Computed values

## Hg<sub>4</sub>Pd in Im-3m, no. 229
r2SCAN meta-GGA results
⟨V<sub>Bader</sub>⟩(Pd): 17.3 Å3
⟨V<sub>Bader</sub>⟩(Hg): 26.7 Å3

## (110) Mo<sub>2</sub>W<sub>3</sub>Nb surface in Imma, no. 74, slab thickness = 8.1 Å
r2SCAN meta-GGA results
surface energy γ: 3.61 J/m^2

## ordered Zr<sub>0.6</sub>Ti<sub>0.4</sub> in C2/c, no. 15
r2SCAN meta-GGA results
ρλ along the worst axis: 24.5 ×10⁻¹⁶ Ω m²

## In<sub>3</sub>SbO<sub>7</sub> in Cmcm, no. 63
r2SCAN meta-GGA results
ΔE<sub>hull</sub>: 52 meV per atom
crystal binding energy relative to isolated atoms: 4.42 eV/atom
calculated density: 7.17 g/cc
formation enthalpy with spin-orbit coupling: -1.723 eV/atom

## TaW3 in Fm-3m
r2SCAN meta-GGA results
mean atomic volume: 16.3 A^3/atom

## Mg<sub>2</sub>LiBTe<sub>4</sub> in I-42m, no. 121
B3LYP results
calculated electronic band gap: 3.27 eV

## RuSe<sub>2</sub> in C2/m, no. 12
SCAN+rVV10 results
mean atomic volume: 20.4 A^3/atom
experiment: RuSe2 (Pa-3): volume 17.42 Å³/atom (diffraction)

## Cs2CrU2S6 in C2/m
r2SCAN+rVV10 results
abs(m<sub>spin</sub>) on Cr (SOC): 3.36 μ_B
abs(m<sub>spin</sub>) on U (SOC): 1.85 μ_B
net spin moment with SOC: 7.77 μB per formula unit

## Cd2Pb2SSe2Te in Amm2
HSE06 hybrid DFT results
remark: doubtful: it includes the strain energy of another functional's geometry
E<sub>form</sub>: -0.48 eV/atom

## TiZr<sub>2</sub>Te<sub>4</sub> in C2/m, no. 12
r2SCAN+rVV10 results
Zr 4d projected DOS at the Fermi level (states/eV per Zr atom): 0.85
Ti 3d projected DOS at the Fermi level (states/eV per Ti atom): 1.31
Te 5s projected DOS at the Fermi level (states/eV per Te atom): 0.003
Te 5p projected DOS at the Fermi level (states/eV per Te atom): 0.11

## Cr<sub>2</sub>AlNaO<sub>8</sub> in C2/m, no. 12
r2SCAN meta-GGA results
electron DOS mass m<sub>de</sub>: 3.8 mₑ
CB effective density of states at 300 K: 1.9e+20 cm^-3
splitting between the lowest and second-lowest conduction bands: 0.25 eV
effective hole mass: 2.2 mₑ
hole DOS mass m<sub>dh</sub>: 3.6 mₑ
effective valence band density of states (300 K): 1.7e+20 cm^-3

## Al<sub>2</sub>SeO<sub>6</sub> in P-31m, no. 162
r2SCAN meta-GGA results
net spin moment: 0.00 μB per atom

## YRu in Pm-3m, -2.25% uniaxial strain along [111]
WC results
electronic DOS in a window of about ±0.2 eV centered on the Fermi energy: 0.866 states/eV per atom
⟨v<sub>F</sub>⟩: 5.476 10⁵ m/s
E<sub>strained</sub> − E<sub>unstrained</sub>: 3.478 meV per atom
longitudinal stress in uniaxial tension (+) or compression (−): -2.850 GPa

## ordered Ba<sub>0.75</sub>Ca<sub>0.25</sub>F<sub>2</sub> in I4/mmm, no. 139
r2SCAN meta-GGA results
mean Ba on-site force constant: 125 N/m
mean Ca on-site force constant: 91 N/m
mean F on-site force constant: 62 N/m

## Sn<sub>2</sub>Ni<sub>3</sub>Ca<sub>2</sub> in Pmma, no. 51
r2SCAN meta-GGA results
first-neighbor distance r(Ni–Sn): 2.48 angstrom
Ni–Ni nearest-neighbor distance: 2.64 angstrom
first-neighbor distance r(Ca–Ni): 2.75 angstrom
first-neighbor distance r(Ca–Sn): 3.16 angstrom

## GaLiSi<sub>2</sub>O<sub>6</sub> clinopyroxene in C2/c, no. 15, F substituting for O (FO), 8f position, fractional coordinates 0.13, 0.26, 0.67, synthesis conditions most favouring the defect
r2SCAN with HSE06 band edges results
remark: The perfect crystal gains by a distortion that a defect or a carrier set off in another calculation, so it is probably unstable at 0 K, and these numbers are for the undistorted form
ΔE<sub>f</sub>(q = +1) with the Fermi energy at the VBM: -2.94 eV
ΔE<sub>f</sub>(q = 0) with the Fermi energy at the VBM: 2.22 eV
ΔE<sub>f</sub>(q = -1) with the Fermi energy at the VBM: 7.75 eV